{"compound": "rocksalt PbTe(001) slab", "space_group": "#225", "system": "16.4 Å thick layer", "method": "HSE06@PBE", "surface electron affinity [eV]": 3.63, "experiment": "PbTe (Fm-3m): surface electron affinity 4.7 eV"}
{"compound": "monoclinic Sb4AsPS4(010) slab", "space_group": "#8", "system": "7.9 Å thick layer", "method": "PBEsol", "surface electron affinity [eV]": 4.91}
{"compound": "trigonal CuAlNCl(11-20) slab", "space_group": "#156", "system": "8.1 Å thick layer", "method": "PBE", "surface electron affinity [eV]": 3.93}
{"compound": "monoclinic In3Al2P2As3(010) slab", "space_group": "#8", "system": "6.2 Å thick layer", "method": "PBEsol", "surface electron affinity [eV]": 4.81}
{"compound": "Mg2ZnO3", "space_group": "Immm", "system": "(010) surface, 8.5 Å film", "method": "PBE0@PBE", "surface electron affinity [eV]": 2.03}
{"compound": "GaSe", "system": "atomically thin sheet, bilayer, one layer rotated by 180°, Se at the hollow site", "method": "HSE06", "electron affinity [eV]": 3.58}
{"compound": "rhombohedral GeBi2Te4", "space_group": "#166", "system": "atomically thin sheet, 2-layer-thick film", "method": "SCAN", "surface electron affinity [eV]": 4.26}
{"compound": "monoclinic SnGeTe2(010) slab", "space_group": "#8", "system": "6.4 Å thick layer", "method": "r2SCAN", "surface electron affinity [eV]": 4.19}
{"compound": "monoclinic Nb2SeS3Br4", "space_group": "#8", "system": "atomically thin sheet, layer number N = 1", "method": "r²SCAN+D3(BJ)", "surface electron affinity [eV]": 4.16}
{"compound": "orthorhombic GeSiO4(010) slab", "space_group": "#65", "system": "9.2 Å thick layer", "method": "PBE0@PBE", "surface electron affinity [eV]": 4.59}
{"compound": "ScNbN2Br2", "space_group": "Pmm2", "system": "sheet, 2 layers", "method": "PBE+D3(BJ)", "remark": "doubtful", "surface electron affinity [eV]": 6.85}
{"compound": "orthorhombic SrBiO2Cl(100) slab", "space_group": "#63", "system": "5.7 Å thick layer", "method": "PBE+D3(BJ)", "surface electron affinity [eV]": 3.83}
{"compound": "tetragonal YPbPSe(110) slab", "space_group": "#123", "system": "5.9 Å thick layer", "method": "PBE", "surface electron affinity [eV]": 3.02}
{"compound": "Sb2Te3", "space_group": "R-3m", "system": "sheet, 1 layer", "method": "PBE+D3(BJ)", "surface electron affinity [eV]": 4.14}
{"compound": "sphalerite (ZnS)", "system": "(110)-oriented surface, 3.9 Å thick layer", "method": "HSE06@PBE", "surface electron affinity [eV]": 2.94, "experiment": "surface electron affinity 3.8 eV ((110) face, photoemission ionisation energy minus band gap)"}
{"compound": "zincblende ZnSe(110) slab", "system": "10.0 Å thick layer", "method": "PBE", "surface electron affinity [eV]": 3.74, "experiment": "surface electron affinity 4.12 eV ((110) face, photoemission ionisation energy minus band gap)"}
{"compound": "InGa2Sb2Bi", "space_group": "P3m1", "system": "(11-20) surface, 8.9 Å film", "method": "PBEsol", "surface electron affinity [eV]": 3.99}
{"compound": "BiSbTe3", "system": "sheet, two layers, parallel, Te over Te", "method": "PBE+D3", "remark": "doubtful", "electron affinity [eV]": 4.32}
{"compound": "ZrSeS2", "system": "sheet", "method": "LAK", "remark": "doubtful", "electron affinity [eV]": 4.67}
{"compound": "tetragonal SiTe2(110) slab", "space_group": "#122", "system": "11.1 Å thick layer", "method": "PBE", "surface electron affinity [eV]": 4.45}
{"compound": "SnSiC2", "space_group": "R3m", "system": "(11-20) surface, 10.0 Å film", "method": "HSE06", "surface electron affinity [eV]": 4.37}
{"compound": "orthorhombic GaAl2P2As(010) slab", "space_group": "#44", "system": "7.8 Å thick layer", "method": "r2SCAN", "surface electron affinity [eV]": 4.17}
{"compound": "tetragonal Bi2O2Te(100) slab", "space_group": "#139", "system": "3.9 Å thick layer", "method": "LDA", "surface electron affinity [eV]": 4.06}
{"compound": "BaCl2", "system": "(001) film, about 9 Å thick", "method": "HSE06", "electron affinity [eV]": 1.28}